Q: What does SevenNet-0 (machine-learned potential) give for cubic ReO3 (#221) (at 5 GPa)?
A: The volume is 13.4 Å³/atom.
Experimentally, ReO3 (Pm-3m) at ambient pressure has a volume of 13.02 Å³/atom (diffraction).

Q: What does r2SCAN+D3(BJ) give for alpha-Ca (at 6 GPa)?
A: The volume is 33.7 Å³/atom.
In the lab, Ca (Fm-3m) at ambient pressure shows a volume of 43.63 Å³/atom (299 K, diffraction).

Task: estimate the PBEsol result for HfSnO4 (I41/amd).
Answer: volume 12.8 Å³/atom

Q: What does r2SCAN give for TlBa4S5 (I4/m)?
A: The volume is 31.9 Å³/atom.

Q: What does r2SCAN+U give for Ba2NdMoO6 (#2)?
A: The volume is 15.7 Å³/atom.
When it is measured, the volume is 15.36 Å³/atom (diffraction).

Task: estimate the PBE result for Pt6CoNiSi8 (#8).
Answer: volume 14.7 Å³/atom

Task: estimate the r2SCAN result for Hf2Nb3 (#139).
Answer: volume 19.6 Å³/atom

Task: estimate the PBEsol result for YCo3B2 (#191).
Answer: volume 10.5 Å³/atom
Experimentally, it has a volume of 11.18 Å³/atom (diffraction).

Task: estimate the SevenNet-0 (machine-learned potential) result for Sr3EuSi8 (#155).
Answer: volume 23.1 Å³/atom

Q: What does r2SCAN give for Os2BeAl (#225)?
A: The volume is 12.3 Å³/atom.

Task: estimate the PBEsol result for LaCo2B2 (#139) (+3% uniaxial strain along [001]).
Answer: volume 13.0 Å³/atom

Q: What does r2SCAN give for Ag2WO4 (#1)?
A: The volume is 14.9 Å³/atom.

Q: What does PET-OMAD-S (machine-learned potential) give for ZnAl2Se4 (I-4)?
A: The volume is 23.5 Å³/atom.
In the lab, ZnAl2Se4 (I-4) shows a volume of 23.58 Å³/atom (diffraction).

Q: What does r2SCAN give for Na4C2N4H2(CN2) (#5)?
A: The volume is 12.1 Å³/atom.

Task: estimate the r2SCAN+U result for Na11HgMo4F22 (#2).
Answer: volume 14.4 Å³/atom

Q: What does PBEsol+D3(BJ) give for KS3Br (#160)?
A: The volume is 27.8 Å³/atom.

Task: estimate the r2SCAN+U result for orthorhombic La2CoO4 (Cmce).
Answer: volume 13.9 Å³/atom
In experiments on it, the volume is 13.50 Å³/atom (diffraction).

Q: What does r2SCAN give for BiScO3 (#161)?
A: The volume is 13.8 Å³/atom.
As measured, BiScO3 (C2) has a volume of 13.73 Å³/atom (diffraction).

Q: What does r2SCAN+rVV10 give for K2HgSe2 (#139)?
A: The volume is 36.7 Å³/atom.

Task: estimate the PET-OMAD-S (machine-learned potential) result for Sn3PbO8 (#71).
Answer: volume 12.7 Å³/atom

Q: What does PBE+D3(BJ) give for rutile-type MgH2?
A: The volume is 9.9 Å³/atom.
In the lab, it shows a volume of 10.27 Å³/atom (diffraction).

Q: What does PBEsol give for Li2RhAl (#216)?
A: The volume is 13.1 Å³/atom.
Experiment gives Li2RhAl (F-43m) a volume of 13.57 Å³/atom (diffraction).

Q: What does HSE06 give for In3GaP4 (Pm)?
A: The volume is 24.3 Å³/atom.

Q: What does r2SCAN+rVV10 give for Ba4ZrTi3O12 (#160)?
A: The volume is 13.2 Å³/atom.

Q: What does PBEsol give for GeSiC2 (#160) (+1% biaxial strain in the (0001) plane)?
A: The volume is 11.8 Å³/atom.

Q: What does r2SCAN give for SrAuBi (P63mc)?
A: The volume is 29.9 Å³/atom.
In the lab, SrAuBi (P63/mmc) shows a volume of 28.80 Å³/atom (diffraction).

Task: estimate the r2SCAN result for CeThRh2Sb2 (#115).
Answer: volume 24.5 Å³/atom

Task: estimate the LDA result for IrSbS (Pmn21).
Answer: volume 18.8 Å³/atom
As measured, IrSbS (Pca21) has a volume of 18.23 Å³/atom (diffraction).

Q: What does PET-OMAD-S (machine-learned potential) give for Mg8PbGe3 (#221)?
A: The volume is 22.7 Å³/atom.

Q: What does r2SCAN+rVV10 give for Ba2BiSbI2 (#115)?
A: The volume is 37.8 Å³/atom.

Task: estimate the r2SCAN result for BiPaO4 (#166).
Answer: volume 13.8 Å³/atom

Q: What does PBE give for Mg5Be2B13 (R-3m)?
A: The volume is 9.0 Å³/atom.